DFT results

[r²SCAN] CsBiNb2O7 (Pmc21): volume per atom = 16 Å³/atom
[HSE06+D3] zirconium tin sulfide (ZrSnS3) (Pnma): volume per atom = 23 Å³/atom; vs experiment: volume = 23.63 Å³/atom (295 K, diffraction)